DFT results

1. manganese pyrophosphate (space group P21/c): r2SCAN+U (remark: without LO-TO splitting) ω_max(Γ) 1170 1/cm
2. intermetallic Hf3Zn2In (space group P4/mmm), [001] axis strained uniaxially by +1%: PET-OMat-S (machine-learned potential) (remark: without LO-TO splitting) ω_max(Γ) 176 1/cm
3. W3Ta8Mo (space group Immm), at 8 GPa: GGA-PBEsol (remark: without LO-TO splitting) ω_max(Γ) 228 1/cm
4. BaY2Si2O7F2 (space group P-1): r²SCAN (remark: without LO-TO splitting) ω_max(Γ) 1041 1/cm
5. PbBiO2Cl (space group Cmcm): r²SCAN (remark: without LO-TO splitting) ω_max(Γ) 540 1/cm
6. hafnium nickel silicide (HfNiSi2) (space group P4/nmm): HSE (remark: without LO-TO splitting) ω_max(Γ) 383 1/cm
7. strontium zirconium oxide (Sr2Zr7O16) (space group R-3): r²SCAN (remark: without LO-TO splitting) ω_max(Γ) 774 1/cm
8. Mn2Co2Pd2GaAl (space group P-4m2): GGA-PBEsol (remark: without LO-TO splitting) ω_max(Γ) 318 1/cm
9. calcium gold germanide (CaAu2Ge2) (space group I4/mmm): HISS (remark: without LO-TO splitting) ω_max(Γ) 260 1/cm
10. strontium calcium oxide (SrCa2O3) (space group P-3m1), P = 3 GPa: r²SCAN (remark: without LO-TO splitting) ω_max(Γ) 518 1/cm
11. cadmium silver zirconium sulfide (CdAg2ZrS4) (space group I-4), cell parameters taken from CdAg2TiS4: GGA-PBEsol (remark: without LO-TO splitting) ω_max(Γ) 374 1/cm
12. Sr2Nb2O7 (space group C2/m): r²SCAN (remark: without LO-TO splitting) ω_max(Γ) 868 1/cm; vs experiment: Sr2Nb2O7 (Cmc21): highest zone-centre phonon = 864.9 cm⁻¹ (300 K, Raman scattering)